Simulation summary

Ru$_{2}$LuSi$_{2}$ (space group I4/mmm, #139) / optB88-vdW / volume per atom: 16.4 A^3/atom [expt.: volume 16.06 Å³/atom (diffraction)]
SBr$_{5}$PO (space group P$\bar{1}$, #2) / r2SCAN+D4 / volume per atom: 30.2 A^3/atom
RuAcGe (space group P4/nmm, #129) / r2SCAN meta-GGA / volume per atom: 24.1 A^3/atom
cubic diamond (carbon), (001) in-plane biaxial strain of +1% / AIREBO (force field) / volume per atom: 5.7 A^3/atom [expt.: unstrained C (Fd-3m): volume 5.67 Å³/atom (diffraction)]
CsCl-type CdAg, under uniaxial strain of +2.4% in the [111] direction / r2SCAN meta-GGA / volume per atom: 18.9 A^3/atom [expt.: unstrained CdAg (Pm-3m): volume 18.46 Å³/atom (diffraction)]
wurtzite magnesium telluride / DFT (PBEsol) / volume per atom: 33.4 A^3/atom [expt.: volume 32.42 Å³/atom (diffraction)]
pyrochlore Mn$_{2}$Y$_{2}$O$_{7}$ / r2SCAN+U / volume per atom: 11.1 A^3/atom [expt.: volume 11.06 Å³/atom (298 K, diffraction)]
CrPdRbF$_{6}$ (space group Imma, #74) / r2SCAN+U / volume per atom: 15.8 A^3/atom
BiTh (space group Fm$\bar{3}$m, #225) / r2SCAN meta-GGA / volume per atom: 34.2 A^3/atom
Al$_{2}$ScN$_{3}$ (space group P3m1, #156), under uniaxial strain of +3% in the [0001] direction / MACE-MPA-0 (machine-learned potential) / volume per atom: 12.2 A^3/atom
MnCoAc$_{2}$O$_{6}$ (space group P4/mmm, #123) / r2SCAN+U / volume per atom: 12.3 A^3/atom
aluminium antimonide (space group F$\bar{4}$3m, #216) / DFT-LDA / volume per atom: 28.5 A^3/atom [expt.: volume 28.86 Å³/atom (diffraction)]
GaB$_{3}$P$_{4}$ (space group P$\bar{4}$3m, #215) / DFT (PBEsol) / volume per atom: 13.5 A^3/atom
AlBAs2 (space group P3m1) / DFT (PBEsol) / volume per atom: 18.1 A^3/atom
Be$_{4}$MoTi (space group F$\bar{4}$3m, #216) / DFT (PBEsol) / volume per atom: 10.4 A^3/atom
VMn$_{2}$LiS$_{4}$ (space group I$\bar{4}$2m, #121) / DFT (PBE) / volume per atom: 20.4 A^3/atom